r²SCAN+D3(BJ)-ATM predicts that ScAsO3 in R3m (constrained to the YAsO3 lattice) (remark: without LO-TO splitting) has a maximum zone-center phonon frequency (no LO-TO splitting) of 662 1/cm. r²SCAN predicts that NbRh4Pt2 in P1 has a DOS at the Fermi level of 1.15 per eV per atom. r²SCAN+rVV10 gives Fr2La6N2Te7 in C2/m a 5s orbital population per Te atom (occupied states) of 1.7, a barycentre of the filled part of the Te 5s band referenced to the valence band edge E_v of -9.71 eV, a 5p orbital population per Te atom (occupied states) of 4.7 and a barycentre of the filled part of the Te 5p band referenced to the valence band edge E_v of -1.26 eV. HSE06 + spin-orbit coupling gives barium bismuth oxide (Ba4Bi2O) in P21/m a Seebeck coefficient along the most conductive principal axis at 300 K without doping of -572 uV/K, a Seebeck coefficient along the most conductive principal axis at 600 K without doping of -373 uV/K, a Seebeck coefficient along the most conductive principal axis at 900 K without doping of -268 uV/K, a thermopower S at 600 K (undoped, direction of second-highest electrical conductivity) of -464 uV/K and a thermopower S at 900 K (undoped, direction of second-highest electrical conductivity) of -355 uV/K. r²SCAN gives Cu4Au3Al4 intermetallic in I4/mmm a lightness (L*) of 83, a CIELAB a* of 3, a CIELAB b* of 3 and a chroma (C*_ab) of 4. r²SCAN predicts that Sc2WRu3 intermetallic in Cmmm has a cell volume per atom of 15.8 Å^3/atom. r²SCAN+D3(BJ) gives carbon dioxide in P42/mnm an E − E(Pnma) of -3.49 meV atom⁻¹. r²SCAN + spin-orbit coupling predicts that Nb2CoNi3 intermetallic in P63/mmc has an anisotropy constant K of 0.87 MJ/m³, a MAE of 0.41 meV per magnetic atom, a μ₀H_K of 5.0 T, a magnetic hardness parameter of 2.39, a theoretical (BH)_max of 38 kJ/m³ and a magnetization due to electron spin of 0.44 T. r²SCAN predicts that sodium magnesium aluminum fluoride (NaMg2AlF8) in Cmmm has an E_hull of 32 meV atom⁻¹, an E_coh per atom of 4.95 eV atom⁻¹ and a theoretical density of 3.15 g/cc. r²SCAN gives cesium beryllium arsenide (Cs4BeAs2) in R-3m an E_f of -0.57 eV atom⁻¹. DD-RSH-CAM gives perovskite neodymium scandium oxide (using the r²SCAN-relaxed structure) (remark: 4f levels left out) a calculated E_g of 7.46 eV. In experiments on NdScO3 (Pnma), the band gap is 5.52 eV (film, ellipsometry). r²SCAN predicts that PdPtSbO6 in C2/c has a hydrostatic pressure coefficient of the energy gap of 6.8 meV/GPa, a calculated band-gap deformation potential dE_g/d ln V of -1.06 eV, a calculated dE_g^dir/d ln V of -0.89 eV, a volume dependence of the magnetic moment, ∂ln m/∂ln V of 0.97 and a bulk modulus of 156 GPa.